Calculations on CoSi [C2/m] with DFT-r2SCAN yield a lowest zone-centre optic mode frequency (negative when imaginary) of 225.3 cm⁻¹, an average linear CTE at 300 K of 10.40 ppm/°C, an overall Grueneisen parameter (T = 300 K) of 2.027, a Cp at 300 K of 45.04 J/(mol K) and an entropy at 298.15 K of 48.10 J/(mol K). Measurements on CoSi (P213) find a linear thermal expansion coefficient of 11.1 10⁻⁶/K (293 to 1073 K), a heat capacity of 10.6 cal/(mol K) (293 K) and a standard entropy of 42.7 J/(mol K) (298 K).

Calculations on amorphous Fe69Si17B14 with DFT-r2SCAN (remark: a learned potential made the glass) yield a vibrational entropy (300 K) of 2.95 k_B per atom and a zero-point energy of 49.1 meV per atom.

Calculations on L12 TiAl3 [Pm-3m] with DFT-PBEsol yield a lowest zone-centre optic mode frequency (negative when imaginary) of 262.6 cm⁻¹, an average linear CTE at 300 K of 11.63 ppm/°C, an overall Grueneisen parameter (T = 300 K) of 1.622, a Cp at 300 K of 90.92 J/(mol K) and an entropy at 298.15 K of 91.52 J/(mol K). In experiments on TiAl3 (I4/mmm), the linear thermal expansion coefficient is 14 10⁻⁶/K. In experiments on TiAl3 (I4/mmm), the heat capacity is 98.38 J/(mol K) (298 K) and the standard entropy is 92.4 J/(mol K) (powder, 298.15 K, adiabatic calorimetry).

With DFT-r2SCAN, we obtain for Fe₂NiAuN [P4/mmm] an energy above the ground-state hull of 5 meV per atom, a cohesive energy of the solid of 4.54 eV per atom, a total density of states (TDOS) at EF of 0.39 per eV per atom, an unenhanced Sommerfeld coefficient γ of 4.55 mJ/(mol K²), a volumetric mass density of 10.83 g cm⁻³ and a formation energy per atom including spin-orbit coupling of -0.107 eV per atom.